Computed values

With DFT-PBEsol, we obtain for PdF2-type F2Mg a lowest zone-centre optic mode frequency (negative when imaginary) of 118.2 1/cm, an average linear CTE at 300 K of 12.77 10⁻⁶/K, a Grüneisen γ(300 K) of 1.272, a CP(T = 300 K) of 62.13 J/(mol K) and an entropy at 298.15 K of 57.09 J/(mol K). Measurements on F2Mg (P42/mnm) find a linear thermal expansion coefficient of 10.41 10⁻⁶/K (polycrystal, hot-pressed) and a heat capacity of 61.59 J/(mol K) (298.15 K, evaluated compilation). Measurements on F2Mg (rutile, P42/mnm) find a Grüneisen parameter of 1.211 (293 K, using Hill average bulk modulus, pulse ultrasonic) and a standard entropy of 57.2 J/(mol K) (298 K).
Calculations on PtSnZr (space group F-43m) with PET-OMAD-S (machine-learned potential) yield a lowest zone-centre optic mode frequency (negative when imaginary) of 164.8 1/cm, an average linear CTE at 300 K of 7.412 10⁻⁶/K, a Grüneisen γ(300 K) of 1.588, a CP(T = 300 K) of 72.30 J/(mol K) and an entropy at 298.15 K of 107.97 J/(mol K).
With DFT-r2SCAN, we obtain for Al3Cu (space group Pm-3n) a lowest zone-centre optic mode frequency (negative when imaginary) of 76.33 1/cm, an average linear CTE at 300 K of 23.30 10⁻⁶/K, a Grüneisen γ(300 K) of 2.746, a CP(T = 300 K) of 97.56 J/(mol K) and an entropy at 298.15 K of 132.56 J/(mol K).
With DFT-PBEsol, we obtain for 3R beta-CCuNS (space group R3m) a lowest zone-centre optic mode frequency (negative when imaginary) of 129.3 1/cm, an average linear CTE at 300 K of 9.812 10⁻⁶/K, a basal-plane linear expansion coefficient α⊥ at 300 K of 18.17 10⁻⁶/K, a linear thermal expansion coefficient parallel to the c axis at 300 K of -6.906 10⁻⁶/K, a Grüneisen γ(300 K) of 0.726 and a CP(T = 300 K) of 77.92 J/(mol K).
Calculations on AlNi (space group P213) with DFT-r2SCAN yield a lowest zone-centre optic mode frequency (negative when imaginary) of 164.0 1/cm, an average linear CTE at 300 K of 9.900 10⁻⁶/K, a Grüneisen γ(300 K) of 1.654, a CP(T = 300 K) of 44.62 J/(mol K) and an entropy at 298.15 K of 46.58 J/(mol K). In experiments on AlNi (Pm-3m), the linear thermal expansion coefficient is 13.5 10⁻⁶/K (polycrystal, 293 to 473 K, push-rod dilatometry). In experiments on AlNi (CsCl type, Pm-3m), the standard entropy is 12.93 cal/(mol K) (298 K). In experiments on AlNi (Pm-3m), the heat capacity is 45.9 J/(mol K) (300 K).
With DFT-r2SCAN, we obtain for AlGaSb2 (space group P2/m) a lowest zone-centre optic mode frequency (negative when imaginary) of 39.10 1/cm, an average linear CTE at 300 K of 6.104 10⁻⁶/K, a Grüneisen γ(300 K) of 0.726, a CP(T = 300 K) of 93.56 J/(mol K) and an entropy at 298.15 K of 141.96 J/(mol K).
Calculations on AsCuSr (space group P63/mmc) with DFT-r2SCAN yield a lowest zone-centre optic mode frequency (negative when imaginary) of 79.67 1/cm, an average linear CTE at 300 K of 14.12 10⁻⁶/K, a Grüneisen γ(300 K) of 1.487, a CP(T = 300 K) of 73.56 J/(mol K) and an entropy at 298.15 K of 113.22 J/(mol K).
With PET-OMAD-S (machine-learned potential), we obtain for AlIn2N4Sc (space group P2/m) a lowest zone-centre optic mode frequency (negative when imaginary) of 122.1 1/cm, an average linear CTE at 300 K of 9.057 10⁻⁶/K, a Grüneisen γ(300 K) of 1.843, a CP(T = 300 K) of 162.96 J/(mol K) and an entropy at 298.15 K of 159.28 J/(mol K).
Calculations on W3Mo5 (space group Im-3m) with PET-OMAD-S (machine-learned potential) yield a lowest zone-centre optic mode frequency (negative when imaginary) of 129.7 1/cm, an average linear CTE at 300 K of 5.369 10⁻⁶/K, a Grüneisen γ(300 K) of 1.757, a CP(T = 300 K) of 188.64 J/(mol K) and an entropy at 298.15 K of 245.28 J/(mol K).
Calculations on Ga4N3P (space group Cm) with DFT-PBEsol yield a lowest zone-centre optic mode frequency (negative when imaginary) of 90.46 1/cm, an average linear CTE at 300 K of 4.813 10⁻⁶/K, a Grüneisen γ(300 K) of 0.845, a CP(T = 300 K) of 155.92 J/(mol K) and an entropy at 298.15 K of 159.60 J/(mol K).
Calculations on Nb2TaMo (space group Pmmm) with DFT-r2SCAN yield a lowest zone-centre optic mode frequency (negative when imaginary) of 142.1 1/cm, an average linear CTE at 300 K of 6.567 10⁻⁶/K, a Grüneisen γ(300 K) of 1.720, a CP(T = 300 K) of 98.56 J/(mol K) and an entropy at 298.15 K of 136.12 J/(mol K).
Calculations on AgScSe2 (space group P-3m1) with PET-OMAD-S (machine-learned potential) yield a lowest zone-centre optic mode frequency (negative when imaginary) of 62.10 1/cm, an average linear CTE at 300 K of 22.06 10⁻⁶/K, a basal-plane linear expansion coefficient α⊥ at 300 K of 19.75 10⁻⁶/K, a linear thermal expansion coefficient parallel to the c axis at 300 K of 26.68 10⁻⁶/K, a Grüneisen γ(300 K) of 2.456 and a CP(T = 300 K) of 100.64 J/(mol K).